rev-vdW-DF2 gives 3R-CaGe₂ a formation energy of -0.54 eV per atom.

r²SCAN+SOC gives p-type conduction in BiSr₃NaO₆ in R3̄c, #167 a highest power factor over relaxation time (300 K) of 15 ×10¹⁰ W/(m K² s), a highest power factor over relaxation time (600 K) of 20 ×10¹⁰ W/(m K² s) and a highest power factor over relaxation time (900 K) of 20 ×10¹⁰ W/(m K² s).

r²SCAN predicts that Hf₅C₄Bi₃ in C2/m, #12 has a formation energy of -0.77 eV per atom.

Experimentally, Zn3P2 (P42/nmc) at ambient pressure has a volume of 18.59 Å³/atom (diffraction). r²SCAN predicts that tetragonal Zn₃P₂ (at 10 GPa) has a volume of 16.4 Å³ per atom.

r²SCAN predicts that Mg3IrIn3 in P63/mmc has a reflectance (450 nm) of 63 %, a reflectance (550 nm) of 62 %, a reflectance (633 nm) of 65 % and a reflectance (650 nm) of 65 %.

HSE06+SOC predicts that p-type conduction in Ag₂GeF₆ in P2₁/c, #14 (remark: The holes are so heavy that they may hop rather than move in bands, which the calculation assumes) has a Seebeck coefficient at 600 K (doping 1e+18 per cm³) of 886 μV/K, a Seebeck coefficient at 600 K (doping 1e+19 per cm³) of 688 μV/K, a Seebeck coefficient at 600 K (doping 1e+20 per cm³) of 489 μV/K and a Seebeck coefficient at 600 K (doping 1e+21 per cm³) of 292 μV/K.

SevenNet-l3i5 (machine-learned potential) predicts that AgW₆Se₈ in R3̄, #148 has a formation energy of -0.30 eV per atom.

r²SCAN predicts that InZnF₅ in C2/c, #15 has an energy above hull of 62 meV/atom, a cohesive energy of 3.83 eV/atom and a density of 4.68 g/cm³.

HSE06 gives TlLiHPO₃ in C2, #5 a theoretical least direct gap of 5.28 eV, a theoretical band gap with spin-orbit coupling of 4.79 eV and a theoretical least direct gap with spin-orbit coupling of 4.89 eV.

r²SCAN predicts that IrMnCaGe₂(100) surface in I4̄m2, #119 (6.0-Å-thick slab) has a mean distance to the nearest neighbour of 2.560 Å, a distance between the film's outermost nuclei of 4.761 Å and a shortest distance between two atoms of 2.401 Å.

r²SCAN gives CoMn₃Ta₄ in Pmmm, #47 a permittivity at 633 nm (ε1) of 17 and a permittivity at 633 nm (ε2) of 33.

LDA gives MoNbS₂Se₂ in P6̄m2, #187 a density of states within about 0.4 eV of the Fermi level of 0.472 states/eV per atom.

r²SCAN predicts that Ca5Si2As6 in Pbam has a nearest neighbours (Si–As) of 2.32 Å and a nearest neighbours (Ca–As) of 2.91 Å.

SevenNet-l3i5 (machine-learned potential) gives Al₂NiPtTi₂ in P6̄m2, #187 a formation energy of -0.74 eV per atom.

r²SCAN+rVV10 with HSE06 band edges gives P4/mmm PdHg(101) on Pnma SrSnO3(010) (remark: this method failed a lab check: a barrier's change between two metals on one substrate) an electron barrier of 1.09 eV and a hole barrier of 2.48 eV.

r²SCAN+U gives Nd2NiMnO6 in P21/c a shear modulus of 85 GPa and a Young's modulus of 220 GPa.

HSE06 gives oxygen incorporated on the phosphorus sublattice adjacent to cadmium incorporated on the indium sublattice in InP a binding energy (positive if they attract) (Cd_In(-1) + O_P(+1) → Cd_In–O_P(0)) of 0.80 eV.

r²SCAN gives HfSc in P6̄m2, #187 a net spin moment (with spin-orbit coupling) of 0.13 μB per formula unit.

r²SCAN+rVV10 predicts that CdCa₂Sb₂ in Pnma, #62 has an energy above hull of 0.0 meV/atom, a cohesive energy of 3.23 eV/atom, a density of 4.95 g/cm³ and a formation energy with spin-orbit coupling of -0.960 eV/atom.

r²SCAN predicts that IrRhSr₂O₆(001) surface in C2/m, #12 (top layer O, then Rh) has a work function of 5.75 eV.

r²SCAN gives InWTi₂ in P4/mmm, #123 a density of states within about 0.4 eV of the Fermi level of 0.592 states/eV per atom.

r²SCAN predicts that InTlNa₂S₄ in P2/m, #10 has an energy above hull of 6 meV/atom, a cohesive energy of 3.20 eV/atom, a density of 4.74 g/cm³ and a formation energy with spin-orbit coupling of -0.885 eV/atom.

r²SCAN predicts that Al₃Co₃Si₄ in Im3̄m, #229 has a highest phonon energy of 56 meV.

r²SCAN+rVV10 with HSE06 band edges gives fluorine incorporated on the oxygen sublattice in WO₂Cl₂ in Pmc2₁, #26 (at (0, 0.49, 0.48), Wyckoff 2a) (remark: further charges may be stable; Its formation energy is below zero at every Fermi level, so either the crystal takes up this defect in bulk, or a competing phase that would limit it isn't listed) a unpaired electrons (charge +1) of 0.00 and a unpaired electrons (charge 0) of 1.